At the DFT (r2SCAN) level, Cu3ZnO4 [P42/mmc] shows a volume of 11.0 Å³ per atom.
At the SevenNet-l3i5 (machine-learned potential) level, MgGeH6 [R-3] shows a volume of 10.5 Å³ per atom.
According to SG4, Nb3Au4 [I4/mmm] has a volume of 17.1 Å³ per atom.
According to AM05, RbKO6 [C2/m] has a volume of 17.8 Å³ per atom.
According to DFT (r2SCAN), PdPt2AsTe [P21/m] has a volume of 19.3 Å³ per atom.
At the DFT (LDA) level, beta-TiCu3 shows a volume of 12.1 Å³ per atom.
At the EAM (force field) level, MoAl7 [P2/m] shows a volume of 16.7 Å³ per atom.
At the PET-MAD-S 1.6 (machine-learned potential) level, NiAs-type TiSe [P63/mmc] shows a volume of 17.3 Å³ per atom. As measured, it has a volume of 17.06 Å³/atom (diffraction).
At the r2SCAN+rVV10 level, ScUTe3 [Cmcm] shows a volume of 29.9 Å³ per atom.
According to GFN1-xTB (tight binding), Al4As3Sb [Pmm2] (at p = 3 GPa) has a volume of 21.7 Å³ per atom.
According to DFT (r2SCAN), CdSc2O4 [Cmcm] has a volume of 11.7 Å³ per atom.
At the PET-MAD-S 1.6 (machine-learned potential) level, MoRu5 [Cmmm] (at p = 6 GPa) shows a volume of 13.6 Å³ per atom.
According to DFT-PBEsol, Mg3ZnO4 [R-3m] (-0.5% uniaxial strain along [0001]) has a volume of 9.4 Å³ per atom.
At the SG4 level, MoMnAs [P-43m] (-0.75% [110] uniaxial strain) shows a volume of 15.0 Å³ per atom.
At the DFT-PBEsol level, CsRbCaMgSb2 [Pmm2] (1 + 1 superlattice) shows a volume of 37.5 Å³ per atom.
At the DFT (r2SCAN) level, MgHgS2 [Pmc21] shows a volume of 24.3 Å³ per atom.